Calculations on pyrite-type ZnSe2 with r2SCAN+rVV10 yield a volumetric mass density of 6.01 g/cm³, a ΔE vs. competing phases of 107 meV per atom and a cohesive energy E_c of 2.81 eV per atom.
Calculations on tetragonal barium silicide Ba5Si3 in I4/mcm with r2SCAN+rVV10 yield an E_f of -0.5 eV per atom. Measurements on Ba5Si3 (P4/ncc) find a formation enthalpy of -339.2 kJ/mol (powder, Knudsen effusion vapour pressures).
Calculations on LiGaGe2 in C2221 with r2SCAN yield a volumetric mass density of 4.69 g/cm³, a ΔE vs. competing phases of 55 meV per atom and a cohesive energy E_c of 3.23 eV per atom.
Calculations on orthorhombic cobalt nickel phosphide Co5Ni2P in Cmcm with r2SCAN yield a volumetric mass density of 8.52 g/cm³, a ΔE vs. competing phases of 114 meV per atom, a cohesive energy E_c of 4.63 eV per atom and a density of states at the Fermi energy of 0.74 per eV per atom.
With PBE, we obtain for Cs4HfS4 in P-421c an E_f of -1.4 eV per atom.
Calculations on B3 AlAs (at 1.5 GPa) with PBEsol yield a lattice constant a of 5.644 Å, a volumetric mass density of 3.765 g/cm³, an average nearest-neighbor distance of 2.444 Å, a min. As–1NN distance of 2.444 Å, a longest As–neighbour distance in the first coordination sphere of 2.444 Å and a relative volume change of -1.966 %. In the lab, AlAs (cubic, F-43m) at ambient pressure shows a = 5.631 Å. In the lab, AlAs (zincblende, F-43m) at ambient pressure shows a density of 3.76 g/cm³ (calculated from lattice parameter).
With LDA, we obtain for a nanosheet of monoclinic tungsten molybdenum sulfide W2MoS6 in Cm (3 layers) (remark: doubtful) a surface electron affinity of 4.5 eV.
Calculations on tetragonal rubidium nitride RbN2 in I4/mmm with PBEsol yield a density of electronic states g(E) within roughly 0.2 eV on either side of the Fermi level of 0.633 states/eV per atom, a mean Fermi velocity ⟨v_F⟩ of 3.445 10⁵ m/s, a C11 of 24.18 GPa, a C12 of 28.03 GPa, a C13 of 0.96 GPa and a C33 of 100.4 GPa.